| compound | space group | case | experiment | theory | remark | result |
|---|---|---|---|---|---|---|
| Nb2Ir2GaSb | I-42d | - | - | r2SCAN | - | static dielectric constant 29.4 |
| PaSbH2 | R-3m | - | - | r2SCAN | - | quadrupole coupling size (H) 0.039 MHz; highest NQR line (H) 0.029 MHz |
| BaZn3Al4 | P4/mmm | - | - | r2SCAN | - | field gradient Vzz (Ba) 6.91 ×10²¹ V/m²; field gradient's asymmetry (Ba) 0.00; quadrupole coupling size (Ba) 39.4 MHz; highest NQR line (Ba) 19.7 MHz; field gradient Vzz (Al) -1.02 ×10²¹ V/m²; field gradient's asymmetry (Al) 0.04 |
| ordered Hf0.5Zr0.5O2 | Pc | Al_{Hf}-La_{Zr} complex, an ordered alloy | - | HSE06 | Al_Hf–La_Zr(0) can rearrange into a lower defect; the host may rearrange around Al_Hf–La_Zr(0); Al_Hf–La_Zr can rearrange into a lower defect | binding energy (positive if they attract) (between neutral defects) 1.44 eV |
| K2AtF | P4/nmm | - | - | r²SCAN+rVV10 | - | volume 31.4 Å³/atom |
| α-Ti3Au | Pm-3m | - | volume = 17.83 Å³/atom (diffraction) | r²SCAN+rVV10 | - | volume 16.5 Å³/atom |
| amorphous antimony-tellurium (45 at.% Sb and 55 at.% Te) | - | - | - | r²SCAN+rVV10 | a learned potential made the glass | harmonic heat capacity (500 K) 0.198 J/(g K); harmonic heat capacity (600 K) 0.199 J/(g K) |
| SnP2 | Pa-3 | - | - | r2SCAN | - | formation energy -0.04 eV/atom |
| La2Zr2O7 pyrochlore | - | - | shear modulus = 94.2 GPa (pyrochlore, ceramic, 298 K, fully dense value, ultrasonic pulse-echo), Young's modulus = 204.6 GPa (polycrystal, 98.75% dense, ultrasonic reflection), Poisson's ratio = 0.28 | r2SCAN | - | isotropic shear modulus 89.3 GPa; isotropic Young's modulus 228 GPa; isotropic Poisson's ratio 0.276; elastic constant C11 282 GPa; elastic constant C12 114 GPa; elastic constant C13 114 GPa |
| Na3Tl(TeO3)2 | P-3 | - | - | r2SCAN | - | quadrupole coupling size (O) 6.44 MHz; highest NQR line (O) 1.93 MHz |
| CsIn4Br5 | I4/m | - | - | r2SCAN | - | hole mass (harmonic mean over directions) 0.679 m_e |
| KTl2IrBr8 | P2/m | - | - | r²SCAN+rVV10 | - | interband ε2 (0.5 eV) 2.6; interband ε2 (0.75 eV) 0.55; interband ε2 (1 eV) 2.4; interband ε2 (1.25 eV) 2.6; interband ε2 (1.5 eV) 2.3; interband ε2 (2 eV) 2.5 |
| ZrNiCuAl | F-43m | (110) surface, 4.3 Å film | - | r²SCAN+rVV10 | - | computed smallest direct gap 0.330 eV |
| CaAl | I4/mmm | - | - | r2SCAN | - | formation energy -0.27 eV/atom |
| Y6SnSe2S3 | C2/m | - | - | r2SCAN | metallic, and in good metals electrons carry most of the heat | bulk over shear modulus 1.70; longitudinal sound speed 5.25 km/s; transverse sound speed 3.02 km/s; mean sound speed 3.35 km/s; Debye temperature 348 K; minimum lattice thermal conductivity 0.76 W/(m K) |
| Zn2MoO4(TeO3) | P2_1 | - | - | r2SCAN | - | highest phonon frequency 945 cm-1; highest longitudinal phonon frequency at gamma 942 cm-1; mean phonon frequency 349 cm-1; Debye temperature of the mean phonon frequency 669 K; widest phonon gap 109 cm-1; zero point energy 64.9 meV/atom |
| CaF2 | Fm-3m | -3% biaxial strain in the (110) plane | - | GLLB-SC | - | mean electron effective mass 0.62 m_e |
| PbFe2(SeO3)4 | P1 | - | - | r²SCAN+U | - | electron mass (at 13° from [110]) 14 m_e; electron mass (at 8° from c) 42 m_e |
| Bi4GeS7 | P-3m1 | - | - | r²SCAN+rVV10 | - | bulk modulus 38 GPa |
| amorphous Si4N2O5 | - | Ge_{Si}, mean over sites | - | HSE06 | this method missed its lab check in oxides; a learned potential made the glass; HSE06 spreads holes too much in silica; only 1 of 6 sites gave a value | vertical level above valence band (charge +1 to 0) 1.28 eV; vertical level below conduction band (charge +1 to 0) 3.80 eV; vertical level above valence band (charge 0 to +1) -0.83 eV; vertical level below conduction band (charge 0 to +1) 5.91 eV; vertical level above valence band (charge 0 to -1) 6.15 eV; vertical level below conduction band (charge 0 to -1) -0.45 eV |
| HfBeBi | P4/nmm | - | - | G₀W₀@r²SCAN | - | lifetime of electrons at 2 eV by G0W0 4.9 fs; inelastic mean free path of electrons at 2 eV by G0W0 1.5 nm; inelastic mean free path of electrons at 5 eV by G0W0 0.8 nm; lifetime of holes at 2 eV by G0W0 5.0 fs; inelastic mean free path of holes at 2 eV by G0W0 2.23 nm |
| AlRhO2 | P6_3/mmc | - | - | r2SCAN | - | field gradient Vzz (Al) 0.65 ×10²¹ V/m²; field gradient's asymmetry (Al) 0.00; quadrupole coupling size (Al) 2.30 MHz; highest NQR line (Al) 0.690 MHz; field gradient Vzz (Rh) -8.80 ×10²¹ V/m²; field gradient's asymmetry (Rh) 0.00 |
| Mg4Ir2SnSi | P-6m2 | - | - | r2SCAN | - | colour CIELAB (L*) 76; colour CIELAB (a*) 0.00; colour CIELAB (b*) 6; colour CIELAB (C*) 6 |
| Hf4GaSiC2 | P-6m2 | - | - | r2SCAN | - | states at the Fermi level per eV per atom of its element (Hf 5d) 0.48; states at the Fermi level per eV per atom of its element (Ga 4s) 0.019; states at the Fermi level per eV per atom of its element (Ga 4p) 0.16; states at the Fermi level per eV per atom of its element (Si 3p) 0.19; states at the Fermi level per eV per atom of its element (C 2p) 0.044 |